Formula  Symmetry  System  experiment  Method  Cell volume per atom [Å³/atom]
ordered CdGeP0.5Sb0.5As  C2  -  -  HSE  26.0
TiNi5  F-43m  -  -  r2SCAN+rVV10  11.3
Zr9O2N4  P-3c1  -  -  r²SCAN  14.4
CuMnSeS  R3m  -  -  r²SCAN  20.6
Hf2CuIn  P4/mmm  -  -  HISS  19.2
Zn2SiO4-III  Pnma  -  Zn2SiO4 (R-3): volume 12.46 Å³/atom (diffraction)  rigid-ion Morse (force field)  12.1
Mg2Pb  Fm-3m  -  volume 26.38 Å³/atom (293 K, diffraction)  MS2  26.6
K2RbBiF6  R3  under biaxial strain of +1% in the (11-20) plane  -  MACE-MPA-0 (machine-learned potential)  22.9